Computed values

We ran B1WC on ZrSn₂S₄Se₂ (No. 156) and found that its calculated direct gap E_g,dir is 2.094 eV.
When rhombohedral BaTiO₃ is calculated with HISS, the calculated direct gap E_g,dir is 5.150 eV. Measurements on BaTiO3 (tetragonal, P4mm) find a smallest direct gap of 3.05 eV (single crystal, 298 K, from k^2 extrapolation, optical absorption edge).
When Cu₂SnTe₃ (No. 44) ((010) biaxial strain, ε = +1%) is calculated with DFT-HSE06 (remark: doubtful), the calculated direct gap E_g,dir is 0.276 eV.
We ran optPBE-vdW on BeCdSeTe (No. 24) and found that its calculated direct gap E_g,dir is 1.352 eV.
We ran SCAN+rVV10 on RbIn₂TlSe₄ (No. 187) ((101̄0) biaxial strain, ε = +1%) and found that its calculated direct gap E_g,dir is 1.422 eV.
We ran HSE06+D3(BJ) on Te₄As₃PI₄ (No. 156) (ε_[11̄00] = +0.8%, uniaxial) and found that its calculated direct gap E_g,dir is 1.448 eV.
We ran HISS+SOC on SrNiTeO₆ (No. 149) and found that its calculated direct gap E_g,dir is 4.163 eV.
We ran DFT-PBEsol on La₂Si₂O₇ (No. 12) and found that its calculated direct gap E_g,dir is 4.570 eV.
We ran DFT-HSE06 on BaZrN₂ (No. 129) (+3% axial strain along [001] at fixed cross-section) and found that its calculated direct gap E_g,dir is 2.189 eV, its m_h* (harmonic average over directions) is 0.539 mₑ, its total energy per atom referenced to zero strain is 6.025 meV per atom and its axial stress under uniaxial loading (tensile positive) is 3.579 GPa. When unstrained BaZrN2 (P4/nmm) is measured, the smallest direct gap is 1.99 eV (298 K, diffuse reflectance).
We ran DFT-PBEsol on SrCa₂O₃ (No. 164) (pressurized to 3 GPa) and found that its calculated direct gap E_g,dir is 3.530 eV.
We ran DFT-PBEsol on Sr2Ag2AsPO8 (Amm2) (-1% uniaxial strain along [010]) and found that its calculated direct gap E_g,dir is 2.350 eV.
We ran DFT-HSE06 on Ga₂B₂P₃Sb (No. 160) ((0001) biaxial strain, ε = +4.5%) and found that its calculated direct gap E_g,dir is 0.827 eV, its m_h* (harmonic average over directions) is 0.223 mₑ, its total energy per atom referenced to zero strain is 48.48 meV per atom and its average in-plane stress (tensile positive) is 9.079 GPa.